Simulation summary

Experimentally, Bi12TiO20 (I23) has a C11 of 112 GPa (295 K, piezoelectric resonance) and a C12 of 28 GPa (295 K). With optB86b-vdW, we obtain for sillenite-type Bi12TiO20 a G (polycrystalline average) of 33.2 GPa, a Young's modulus (isotropic average) of 84.2 GPa, an effective isotropic Poisson ratio of 0.269, an elastic stiffness constant C11 of 126 GPa, an elastic stiffness constant C12 of 28.4 GPa and an elastic stiffness constant C13 of 28.4 GPa.

Measurements on GaP (F-43m) find a shear modulus of 56.5 GPa, a Young's modulus of 140 GPa, a Poisson's ratio of 0.31 (single crystal), a C11 of 141.2 GPa (cubic ZnS structure) and a C12 of 62 GPa. With r2SCAN0, we obtain for zinc blende gallium phosphide a G (polycrystalline average) of 61.4 GPa, a Young's modulus (isotropic average) of 151 GPa, an effective isotropic Poisson ratio of 0.232, an elastic stiffness constant C11 of 152 GPa, an elastic stiffness constant C12 of 65.1 GPa and an elastic stiffness constant C13 of 65.1 GPa.

In the lab, BaSO4 (Pnma) shows a shear modulus of 23.8 GPa (barite, isotropic polycrystal average), a Young's modulus of 57.8 GPa (barite, polycrystal, natural massive barite) and a Poisson's ratio of 0.33 (barite, isotropic polycrystalline average). Calculations on barium sulfate in #62 with SCAN yield a G (polycrystalline average) of 24.8 GPa, a Young's modulus (isotropic average) of 65.4 GPa, an effective isotropic Poisson ratio of 0.321, an elastic stiffness constant C11 of 102 GPa, an elastic stiffness constant C12 of 53.4 GPa and an elastic stiffness constant C13 of 36.5 GPa.

Measurements on TiAl (L1_0 (gamma), P4/mmm) find a Young's modulus of 176.9 GPa (polycrystal, 298 K, single-phase, composition off-stoichiometric, as extruded, tensile test). Measurements on TiAl (γ, P4/mmm) find a shear modulus of 70.1 GPa and a Poisson's ratio of 0.238. Calculations on L10 titanium aluminide with DFT (PBEsol) yield a G (polycrystalline average) of 71.8 GPa, a Young's modulus (isotropic average) of 180 GPa, an effective isotropic Poisson ratio of 0.253, an elastic stiffness constant C11 of 211 GPa, an elastic stiffness constant C12 of 62.5 GPa and an elastic stiffness constant C13 of 92.2 GPa.